Simulation summary

Task: estimate the r2SCAN+U result for Cr2VF6 (No. 14).
Answer: computed Eg (direct) 1.52 eV

Task: estimate the HSE06 result for KVO3 (No. 15).
Answer: computed Eg (direct) 4.31 eV
Experiment gives KVO3 (Pbcm) a band gap of 3.1 eV (powder, 295 K, diffuse reflectance).

Task: estimate the HSE06 result for CaEr4Sn4Te11 (C2/m) (remark: 4f levels left out).
Answer: computed Eg (direct) 1.58 eV

Q: What does HSE06 give for wurtzite-derived Mg2SbN3?
A: The computed Eg (direct) is 2.77 eV, the ρ_calc is 4.38 g cm⁻³ and the formation energy ΔEcp relative to the most competing phases is 43 meV/atom.

Task: estimate the HSE06 result for ScAsO4 (No. 125).
Answer: computed Eg (direct) 4.99 eV

Task: estimate the r2SCAN+U+rVV10 result for Rb3NaMnCl6 (No. 166).
Answer: computed Eg (direct) 4.25 eV

Task: estimate the r²SCAN result for Sc3C2Cl (No. 164).
Answer: computed Eg (direct) 0.80 eV

Q: What does HSE06 give for Zn3Be2Te5 (No. 44)?
A: The computed Eg (direct) is 2.86 eV and the ρ_calc is 5.40 g cm⁻³.
As measured, Zn3Be2Te5 (alloy, F-43m) has a smallest direct gap of 2.97 eV (film, doped, 295 K, optical absorption edge).

Task: estimate the HSE06 result for Na3AgO2 (Ibam).
Answer: computed Eg (direct) 2.50 eV

Q: What does r²SCAN give for Sr2CaNbSb3O (No. 62)?
A: The computed Eg (direct) is 1.06 eV.

Task: estimate the PBEsol result for K2PbF6 (No. 163).
Answer: computed Eg (direct) 3.81 eV and computed band gap with SOC 3.81 eV

Q: What does r2SCAN+rVV10 give for Li2OsO5 (No. 107)?
A: The computed Eg (direct) is 1.69 eV.